Computed values

We ran r²SCAN's bands with HSE06's correction to the gap (with spin-orbit coupling) on KAuS (Cmcm) (temperature: 300, carriers: holes, doping: 19) and found that its calculated E_g^SOC is 2.99 eV.
When Sr3(BO3)2 (R-3c) is calculated with r²SCAN+rVV10, the D_calc is 4.33 g/cm^3, the energy relative to competing phases is -87 meV atom⁻¹ and the atomisation energy per atom is 6.38 eV/atom.
When SnGeF4 (Aem2) is calculated with rev-vdW-DF2, the ΔE_f is -2.28 eV/atom.
We ran r²SCAN+rVV10 on K2TeSe3 (Pnma) and found that its V/N is 34.0 Å3/atom.
We ran HSE06 on Na3Bi (trisodium bismuthide) (Fm-3m) and found that its calculated E_g is 0.18 eV. Measurements on Na3Bi (P63/mmc) find a band gap of 0.36 eV (film, 1 layer, 5 K, scanning tunnelling spectroscopy).
We ran LDA on a sheet of GaS (P63mc) (3 layers) and found that its cleavage energy is 0.14 J/m^2.
We ran PBEsol on MgZn2Se3 (I-4m2) and found that its minimum optical phonon frequency ω_min at the Γ point (imaginary modes negative) is 61.69 cm^-1, its ⟨ε_∞⟩ is 6.377, its directionally averaged lattice thermal conductivity κ_L at 300 K is 12.06 W/(m·K), its phonon thermal conductivity κ_ph in the plane normal to c at 300 K is 13.45 W/(m·K), its mean κ_lat of the monoisotopic crystal at T = 300 K is 12.56 W/(m·K) and its long-wavelength index of refraction (isotropic average) is 2.525. As measured, MgZn2Se3 (alloy, P63mc) has a thermal conductivity of 2.287 W/(m K) (295 K, photopyroelectric calorimetry).
When AgGaCl5 (I-4) is calculated with r²SCAN+rVV10, from the optical spectrum, the ω_p,intra is 2.12 eV.
When TmPd2Sb (Fm-3m) is calculated with PBE, the D_calc is 10.79 g/cm^3, the energy relative to competing phases is 43 meV atom⁻¹ and the density of states at the Fermi energy is 0.30 per eV per atom.
We ran r2SCAN on CsCl-type TaMo and found that its DOS within ~0.2 eV of E_F is 0.607 states/eV per atom, its average electron speed at the Fermi level is 7.717 10⁵ m/s, its ħω_p (directional average) is 8.040 eV and its ρ × λ (directional average) is 6.924 10⁻¹⁶ Ω m².
When NaBO2 (sodium metaborate) (P21/c) is calculated with r2SCAN, the highest Γ-point phonon frequency without LO–TO splitting is 1519 cm^-1, the dominant Raman peak frequency for shifts greater than 50 cm⁻¹ is 1519 cm^-1, the scattering efficiency S of the strongest band at Raman shifts above 50 cm⁻¹ is 21.4 10⁻⁹ per cm and steradian, the combined scattering efficiency of all Raman peaks above 50 cm⁻¹ (longitudinal optical phonons omitted) is 70.6 10⁻⁹ per cm and steradian and the contribution of the strongest Raman mode to the total peak area above 50 cm⁻¹ (without longitudinal optical modes) is 30 %.
When MgZnSe2 (P3m1) ((0001) plane strained biaxially by +1%) is calculated with PBEsol, the CBM effective mass is 0.13 m_0.
When Zr2NbTc3 (P-3m1) is calculated with r²SCAN+rVV10, the bandwidth of hyperbolic dispersion is 0.00 eV, the metric chroma (C*) is 4, the CIELAB lightness is 79, the CIELAB red–green component is -1, the color coordinate b* is -4 and the minimum ħω_p over polarizations is 6.31 eV.
We ran PBEsol+DMFT at 600 K with a fixed double counting, paramagnetic on ZrTi3Fe8 (P-4m2) (double counting: fixed, kelvin: 600) and found that its paramagnetic DMFT band gap is 0.0 eV, its DMFT mass enhancement is 2.0, its Sommerfeld coefficient γ per formula unit from DMFT is 121.1 mJ/(mol K²), its DMFT long-time local moment along one axis in the paramagnetic state, maximum over sites is 0.9 μ_B and its largest instantaneous local magnetic moment along one axis from DMFT is 2.01 μ_B.
When BaZn2PF3 (P4mm) is calculated with r2SCAN, the ΔE_f is -2.31 eV/atom.
We ran r²SCAN+U on Bi2CoO5 (Cmc21) and found that its D_calc is 7.81 g/cm^3 and its energy relative to competing phases is 95 meV atom⁻¹.
We ran r2SCAN on α-Ti (P63/mmc) (-1.6% biaxial strain in the (0001) plane) and found that its DOS within ~0.2 eV of E_F is 0.890 states/eV per atom, its average electron speed at the Fermi level is 3.110 10⁵ m/s, its ħω_p (directional average) is 3.843 eV, its ħω_p,ab is 3.722 eV, its ħω_p,c is 4.074 eV and its ρ × λ (directional average) is 12.35 10⁻¹⁶ Ω m². As measured, unstrained Ti (P63/mmc) has a plasma energy of 2.52 eV (Drude fit by eye to infrared optical constants).
We ran r2SCAN on TlGe2IBr4 (I4/mcm) and found that its D_calc is 4.93 g/cm^3, its energy relative to competing phases is 36 meV atom⁻¹ and its atomisation energy per atom is 2.67 eV/atom.
When Sr2Lu4Hg3O11 (R-3m) is calculated with r2SCAN, the D_calc is 8.53 g/cm^3, the energy relative to competing phases is 39 meV atom⁻¹ and the atomisation energy per atom is 5.35 eV/atom.
We ran r2SCAN on PrMg2PdZn2 (Amm2) and found that its D_calc is 5.95 g/cm^3, its energy relative to competing phases is 52 meV atom⁻¹ and its density of states at the Fermi energy is 0.57 per eV per atom.
We ran r²SCAN, from the optical spectrum on Rb2Na3Mg2Sb6 (P4mm) and found that its ω_p,intra is 5.18 eV.
When Fe3PtN (Pm-3m) is calculated with r2SCAN, the ΔE_f is -0.22 eV/atom.
We ran r2SCAN on Nb2ReRh (Fm-3m) and found that its maximum on-site magnetic moment is 0.57 μ_B, its net magnetization is 0.00 T, its abs(P(E_F)) is 0.0 % and its energy gain of the FM state over the most stable alternative spin configuration is -17.2 meV per magnetic atom.
When HfNi2Be3 (P6/mmm) (without spin polarization) is calculated with r2SCAN, the V/N is 11.0 Å3/atom.
We ran r2SCAN on Ni2ZnB (Cmcm) and found that its shear modulus of elasticity is 68 GPa and its Young's modulus (Y) is 181 GPa.
We ran r²SCAN+rVV10 on Na2Ti3S6 (R-3) and found that its ΔE_f is -1.61 eV/atom.
When purple plague (gold dialuminide) (Fm-3m) ((110) plane strained biaxially by +0.8%) is calculated with PBEsol, the minimum optical phonon frequency ω_min at the Γ point (imaginary modes negative) is 223.2 cm^-1, the λ_e-ph is 0.333 and the average distance an electron travels between collisions at 300 K is 18.46 nm.
We ran r2SCAN on KLi2PS4 (I-42m) (temperature: 300) and found that its lattice thermal conductivity along the most conductive direction at 300 K (BTE, r2SCAN) is 3.32 W/(m·K), its isotropic average of the lattice thermal conductivity tensor at 300 K without isotopic disorder (phonon Boltzmann equation, r2SCAN meta-GGA) is 3.00 W/(m·K), its relative weight of four-phonon processes in the scattering of heat-conducting phonons at 300 K (r2SCAN Boltzmann transport) is 12 % and its κ-weighted median phonon MFP (r2SCAN, BTE, 300 K) is 16.2 nm.
We ran HSE06 on Ba4Ta2WO12 (R-3m) and found that its calculated smallest direct gap is 3.96 eV.
When a neutral vacant Y site in YCuAs2 (P4/nmm) (32-atom supercell) is calculated with PBEsol, the DOS within ~0.4 eV of E_F is 0.353 states/eV per atom.
When CsLi2W3O9 (P6/mmm) is calculated with r2SCAN, the D_calc is 7.27 g/cm^3, the energy relative to competing phases is 79 meV atom⁻¹, the atomisation energy per atom is 5.82 eV/atom and the density of states at the Fermi energy is 0.47 per eV per atom.
When Cs2ZnCl4 (Pnma) is calculated with HSE06, the calculated E_g is 6.17 eV.